{"formula": "Rb2KTcO4", "sg": "I-4", "xc": "WC", "remark": "doubtful: it includes the strain energy of another functional's geometry", "E_f [eV/atom]": -1.67}
{"formula": "K2ScTe3O12", "sg": "R-3m", "xc": "DFT (r2SCAN)", "magnitude of CQ(Sc) [MHz]": 1.07, "highest Sc NQR frequency [MHz]": 0.229, "Vzz(Te) [×10²¹ V/m²]": -22.8, "η of the EFG at Te": 0.19}
{"formula": "(11-20) Ag3Cu surface", "sg": "R-3m", "case": "t_film = 7.0 Å", "xc": "MACE-MPA-0 (machine-learned potential)", "specific surface energy [J/m2]": 0.86}
{"formula": "CaBiGa2O6", "sg": "R3", "xc": "DFT (r2SCAN)", "shear modulus G [GPa]": 68.6, "modulus of elasticity in tension [GPa]": 178, "Poisson's ratio": 0.30, "volumetric mass density [g/cc]": 6.96, "bulk modulus of elasticity [GPa]": 142, "universal anisotropy factor AU": 0.46}
{"formula": "ScSnF5", "sg": "Immm", "xc": "DFT (r2SCAN)", "energy above the convex hull [meV/atom]": 91, "E_coh per atom [eV/atom]": 5.04, "volumetric mass density [g/cc]": 3.55, "DFT+SOC formation energy [eV/atom]": -3.366}
{"formula": "MgMo2O7", "sg": "P21/c", "case": "holes", "xc": "HSE06 + SOC", "remark": "The holes are so heavy that they may hop rather than move in bands, which the calculation assumes", "Seebeck coefficient α for a doping density of 1e+18/cm³ at 900 K [μV/K]": 863, "Seebeck coefficient α for a doping density of 1e+19/cm³ at 900 K [μV/K]": 665, "Seebeck coefficient α for a doping density of 1e+20/cm³ at 900 K [μV/K]": 466, "Seebeck coefficient α for a doping density of 1e+21/cm³ at 900 K [μV/K]": 268}
{"formula": "InAs0.4375Sb0.5625/AlSb on InAs0.4375Sb0.5625(001)", "xc": "HSE06 + SOC", "remark": "a layer has next to no gap", "ΔEc (AlSb relative to InAs0.4375Sb0.5625) [eV]": 1.048, "ΔEv (InAs0.4375Sb0.5625 relative to AlSb) [eV]": 0.146, "computed energy gap of InAs0.4375Sb0.5625 [eV]": 0.014, "computed energy gap of AlSb [eV]": 1.209}
{"formula": "SrMnPF", "sg": "P4/nmm", "xc": "DFT (r2SCAN)", "highest phonon frequency ω_max [cm⁻¹]": 383, "highest long-wavelength LO phonon frequency ωLO [cm⁻¹]": 378, "average phonon wavenumber [cm⁻¹]": 206, "Debye temperature from the mean phonon frequency [K]": 395, "widest gap in the phonon density of states [cm⁻¹]": 11, "vibrational zero-point energy [meV/atom]": 38.3}
{"formula": "CdPuO4(OH)2", "sg": "P1", "xc": "DFT (r2SCAN)", "energy of the next conduction band above the lowest one [eV]": 0.77, "effective mass of holes [m_0]": 3.9, "valence band DOS mass [m_0]": 7.9, "valence-band effective DOS at 300 K [cm⁻³]": 5.6e+20, "energy separation between the two highest valence bands [eV]": 0.04}
{"formula": "interface between Au3In and AlGaN2 (10-10)", "xc": "r2SCAN with HSE06 band edges", "remark": "this method failed its lab check", "n-type Schottky barrier height [eV]": 1.93, "p-type Schottky barrier height [eV]": 2.25}
{"formula": "Gd2SiO5", "sg": "C2/c", "case": "(001) surface, ending in Gd over O, from the bulk band edges", "xc": "hybrid DFT (HSE06)", "surface EA [eV]": 0.05}
{"formula": "Pnma Co2Si(101) on P4/mbm Nb3B2(111)", "xc": "r2SCAN+rVV10", "work of separation per unit area [J/m2]": 5.05, "minimum interfacial distance [Å]": 1.98, "contact potential difference Φ(Co2Si) − Φ(Nb3B2) [eV]": 0.82}
{"formula": "La2HgGe2", "sg": "P4/mbm", "xc": "DFT (r2SCAN)", "ε′(633 nm)": 0.77, "imaginary part of the dielectric function at 633 nm": 21}
{"formula": "BaPdO(AsO4)", "sg": "C2/c", "xc": "DFT (r2SCAN)", "C44 [GPa]": 30.1, "C55 [GPa]": 19.5, "C66 [GPa]": 8.3, "C15 [GPa]": -1.9, "C25 [GPa]": -8.2, "C35 [GPa]": -37.9}
{"formula": "Na2PbPuCl8", "sg": "P2/m", "xc": "r2SCAN+U", "average volume per atom [Å^3/atom]": 29.4}
{"formula": "Pb4Zr3TiO12", "sg": "I4mm", "xc": "DFT (r2SCAN)", "directionally averaged high-frequency permittivity": 5.67}
{"formula": "Zn15FeHf16O48", "sg": "P1", "xc": "DFT (r2SCAN)", "remark": "the magnetic order is undecided", "net magnetization [μB per atom]": 0.05}
{"formula": "La3CBr5", "sg": "C2/c", "xc": "r2SCAN+rVV10", "electron m* (∥ b) [m_0]": 1.2, "electron mass 7° off the [101] direction [m_0]": 1.3, "electron mass 6° off the [10−1] direction [m_0]": 2.3}
{"formula": "TiPtAg", "sg": "I4mm", "xc": "PET-OMat-S (machine-learned potential)", "E_f [eV/atom]": -0.52}
{"formula": "CaNiGa3", "sg": "I4mm", "xc": "DFT (r2SCAN)", "average volume per atom [Å^3/atom]": 17.9}
{"formula": "KBa2P5O15", "sg": "Pc", "xc": "hybrid DFT (HSE06)", "electronic dielectric constant": 2.45, "refractive index": 1.56, "optical birefringence": 0.014, "normal-incidence reflectivity from ε∞": 0.049, "electronic polarizability αe [Å³ per formula unit]": 26.7}
{"formula": "Ta4Nb5Au", "sg": "P4/mmm", "xc": "DFT (r2SCAN)", "C11 [GPa]": 267, "C12 [GPa]": 154, "C13 [GPa]": 156, "C33 [GPa]": 243, "C44 [GPa]": 37.6, "C66 [GPa]": 54.7}
{"formula": "B-Ta2O5", "case": "S substituting for O, 8f site at (0.11, 0.45, 0.97), most favorable growth conditions for the defect", "xc": "r2SCAN with HSE06 band edges", "remark": "further charges may be stable", "energy of formation for net charge +4 with the electron chemical potential at the VBM [eV]": -7.85, "energy of formation for net charge +3 with the electron chemical potential at the VBM [eV]": -4.74, "energy of formation for net charge +2 with the electron chemical potential at the VBM [eV]": -2.97, "energy of formation for net charge +1 with the electron chemical potential at the VBM [eV]": -0.34, "energy of formation for net charge 0 with the electron chemical potential at the VBM [eV]": 1.90, "energy of formation for net charge -1 with the electron chemical potential at the VBM [eV]": 6.59}
{"formula": "Hf6Zn5Al", "sg": "Immm", "xc": "DFT (r2SCAN)", "C_abs/V of a small sphere in water (400–700 nm) [μm²/μm³]": 12, "C_abs/V of a small sphere in water (700–1350 nm) [μm²/μm³]": 3.8}
{"formula": "Sr3NbAs4", "sg": "Pnma", "xc": "r2SCAN+rVV10", "Bader volume averaged over Sr sites [Å^3]": 20.5, "Bader volume averaged over Nb sites [Å^3]": 17.9, "Bader volume averaged over As sites [Å^3]": 36.1}
{"formula": "(100) MoZn3In8Sn4Sb15Se surface", "sg": "Cm", "xc": "r2SCAN+rVV10", "specific surface energy [J/m2]": 0.52}
{"formula": "W3MoS8", "sg": "P-6m2", "xc": "DFT-LDA", "computed bandgap energy [eV]": 0.86, "experimental value": "Mo0.25W0.75S2 (alloy, P63/mmc): band gap = 2.27 eV (1 layer, 300 K, scanning tunnelling spectroscopy)"}
{"formula": "AgPb4O4Cl", "sg": "P4/n", "case": "for T = 300 K", "xc": "r2SCAN+rVV10", "lattice thermal conductivity [W/mK]": 1.3, "κ_lat without phonon-isotope scattering [W/mK]": 1.3, "lattice thermal conductivity including grain-boundary scattering (100 nm grains) [W/mK]": 0.99, "phononic thermal diffusivity [mm²/s]": 0.74, "constant-volume volumetric heat capacity ρc_v [MJ/(m³ K)]": 1.79, "heat-capacity-weighted phonon–phonon linewidth in per cent of frequency": 6.3}
{"formula": "EuThPd2", "sg": "P2_1/m", "xc": "DFT (r2SCAN)", "net magnetization [μB per atom]": 0.00}
{"formula": "K2U2HfS6", "sg": "C2/m", "xc": "r2SCAN+rVV10", "E_f [eV/atom]": -1.78}
{"formula": "Ta2RhSi2", "sg": "P4/mbm", "xc": "OFR2", "average DOS within approximately ±0.2 eV of the Fermi level [states/eV per atom]": 0.582}
{"formula": "TiNiRhCu", "sg": "Pmmm", "xc": "DFT (r2SCAN)", "remark": "metallic, and in good metals electrons carry most of the heat", "ratio of bulk to shear moduli (K/G)": 2.14, "vl [km/s]": 6.12, "transverse wave speed cT [km/s]": 3.28, "Debye-averaged speed of sound [km/s]": 3.67, "Debye temperature TD [K]": 469, "κ_min [W/mK]": 1.3}